formula  space group  experimental value  method  result
trigonal RuRhAcO₆  P312  -  r2SCAN  Curie temperature 126 K; mean field temperature 212 K
YCrSnO6  Cc  -  r2SCAN+U  Curie temperature 65 K; mean field temperature 84 K; Curie Weiss temperature 84 K; magnon bandwidth 63 meV; spin wave stiffness 202 meV Å²; exchange stiffness 0.73 pJ/m
calcium chromite spinel  -  CaCr2O4 (Pmmn): Curie-Weiss temperature = -564 K (from a Curie–Weiss fit, on a single crystal)  r2SCAN+U  Curie temperature 24 K; mean field temperature 43 K; Curie Weiss temperature 43 K; magnon bandwidth 12 meV; spin wave stiffness 5.8 meV Å²; exchange stiffness 0.17 pJ/m
CsCdRuBr6  C2  -  r2SCAN+rVV10  Curie temperature 4.2 K; mean field temperature 9.9 K; Curie Weiss temperature 9.9 K; magnon bandwidth 9.8 meV
LaNiO3  R-3c  Curie-Weiss temperature = -5 K (fit with temperature-independent susceptibility)  r2SCAN  Curie temperature 396 K; mean field temperature 723 K; Curie Weiss temperature 696 K; magnon bandwidth 1040 meV
rhombohedral CrBe₂TlF₈  R3̄  -  r2SCAN+U  Curie temperature 0.75 K; mean field temperature 1.6 K; Curie Weiss temperature 1.6 K; magnon bandwidth 0.40 meV
V7Co  I4/mmm  -  r2SCAN  Curie temperature 117 K; mean field temperature 152 K; Curie Weiss temperature 148 K; magnon bandwidth 138 meV
pyroxene MnNaGe₂O₆  -  -  r2SCAN+U  Curie temperature 28 K; mean field temperature 40 K; Curie Weiss temperature 40 K; magnon bandwidth 8.7 meV; spin wave stiffness 20 meV Å²; exchange stiffness 0.27 pJ/m